Computed values

formula & space group & system & method & remark & result & experimental value \\
\hline
AuCaPdY & F-43m, No. 216 & - & r2SCAN meta-GGA & - & mean Bader basin volume (Ca) 13.1 Å³; mean Bader basin volume (Y) 16.0 Å³; mean Bader basin volume (Pd) 28.4 Å³; mean Bader basin volume (Au) 31.0 Å³ & - \\
gamma-NOTa & - & - & GW (G0W0 from r2SCAN) & - & theoretical band gap 3.50 eV & optical gap 2.15 eV (roughly, at an unstated temperature) \\
InO4Sb & P2_1/c, No. 14 & Si incorporated on the Sb sublattice, in the growth that favours it most & r2SCAN with HSE06 band edges & - & formation energy with Fermi level at valence band top (charge +1) 2.67 eV; formation energy with Fermi level at valence band top (charge 0) 3.16 eV; formation energy with Fermi level at valence band top (charge -1) 4.48 eV & - \\
PtSe4Sn & C2/m, No. 12 & at 600 K & r2SCAN+rVV10 & - & median speed (heat carriers along the worst direction) 1.1 km/s; median lifetime (heat carriers along the worst direction) 44 ps & - \\
CeO2(111) covered by Mo(111) & - & - & r2SCAN+rVV10 & - & shortest distance across 1.94 Å; interface dipole -0.49 eV & - \\
Br3InSn & R-3, No. 148 & - & r2SCAN+rVV10 shifted to the HSE06 gap & - & refractive index at long wavelengths 2.29; electronic permittivity 5.25; refractive index at 589 nm 2.46; birefringence at long wavelengths 0.048; birefringence at 589 nm 0.105; Abbe number 9.0 & - \\
F6In2V & C2/m, No. 12 & spins alternating (010) planes & DFT (PBEsol) & - & density 4.450 g/cm³; mean distance to the nearest neighbour 1.988 Å & - \\
Ag2RuF6 & C2/m & - & r2SCAN shifted to the HSE06 gap & - & refractive index at 589 nm (at 16° from b) 1.87; refractive index at 589 nm (at 21° from c) 1.89; refractive index at 589 nm (at 14° from a) 1.92 & - \\
C16H8O3 & P2_12_12_1, No. 19 & - & vdW-DF-cx & - & theoretical smallest direct gap 2.896 eV & - \\
Fe14GeMn & Cmmm, No. 65 & - & r2SCAN meta-GGA & - & states at the Fermi level 0.64 per eV per atom & - \\
rhombohedral AlLaO3 & - & migration of the F interstitial, 1- charge state & RPA+ on r2SCAN's orbitals & this method missed its lab check & migration barrier (in all three dimensions) 0.93 eV & - \\
IrO5V & C2/c, No. 15 & - & r2SCAN meta-GGA & - & plasma frequency 0.61 eV; rms Fermi velocity 1.69 ×10⁵ m/s; resistivity times mean free path 272 ×10⁻¹⁶ Ω m²; lowest plasma frequency 0.26 eV; highest plasma frequency 1.00 eV; resistivity times mean free path along best axis 117 ×10⁻¹⁶ Ω m² & - \\
K2TeClF5 & P21/c & - & r2SCAN meta-GGA & - & energy above hull 0.0 meV/atom; cohesive energy 3.58 eV/atom; density 3.16 g/cm³; formation energy with spin-orbit coupling -2.495 eV/atom & - \\
S3SeZn4 & P-43m, No. 215 & antisite Se on the Zn sublattice & r2SCAN with HSE06 band edges & - & unpaired electrons (charge +2) 0.00; unpaired electrons (charge +1) 1; unpaired electrons (charge 0) 0.00; unpaired electrons (charge -1) 1; unpaired electrons (charge -2) 0.00 & - \\
SrSi(BO3)2 & R-3 & at 600 K & r2SCAN meta-GGA & - & median free path (heat carriers) 8.6 nm; median speed (heat carriers) 4.0 km/s; median lifetime (heat carriers) 2.7 ps & - \\
HfSSi & P4/nmm, No. 129 & - & r2SCAN meta-GGA & - & elastic constant (C11) 279 GPa; elastic constant (C12) 76.0 GPa; elastic constant (C13) 86.2 GPa; elastic constant (C33) 212 GPa; elastic constant (C44) 98.9 GPa; elastic constant (C66) 133 GPa & - \\
ScZrTiAl & P4/nmm & - & r2SCAN meta-GGA & - & colour CIELAB (L*) 82; colour CIELAB (a*) -3; colour CIELAB (b*) 6; colour CIELAB (C*) 7 & - \\
Rb2PaUS6 & Fm-3m & - & r2SCAN+rVV10 & - & mean electron effective mass 2.80 electron masses & - \\
amorphous Ti50Hf33Al17 oxide & - & - & r2SCAN+rVV10 & a learned potential made the glass & harmonic heat capacity (100 K) 0.161 J/(g K); harmonic heat capacity (150 K) 0.259 J/(g K); harmonic heat capacity (200 K) 0.339 J/(g K); harmonic heat capacity (250 K) 0.400 J/(g K); harmonic heat capacity (300 K) 0.446 J/(g K); harmonic heat capacity (400 K) 0.506 J/(g K) & - \\
MgN2Zr & I4_1/amd, No. 141 & Al incorporated on the Zr sublattice, in the growth that favours it most & r2SCAN with HSE06 band edges & - & formation energy with Fermi level at valence band top (charge +1) 3.10 eV; formation energy with Fermi level at valence band top (charge 0) 2.79 eV; formation energy with Fermi level at valence band top (charge -1) 2.79 eV & - \\
AgCa3Ga3Ge2 & P-62m, No. 189 & - & r2SCAN meta-GGA & - & formation energy -0.56 eV per atom & - \\
AlSbSi & P3m1, No. 156 & -1.5% biaxial strain in the (11-20) plane & r2SCAN meta-GGA & - & energy relative to the unstrained cell 5.246 meV/atom; mean in-plane stress, positive in tension -2.154 GPa & - \\
Ag2Br4LiRb & I222, No. 23 & - & r2SCAN+rVV10 shifted to the HSE06 gap & - & refractive index at 589 nm (along a) 2.01; refractive index at 589 nm (along b) 1.98; refractive index at 589 nm (along c) 1.88 & - \\
LuRu & Pm-3m, No. 221 & - & r2SCAN meta-GGA & - & interband ε2 (3 eV) 8.7; interband ε2 (5 eV) 16 & - \\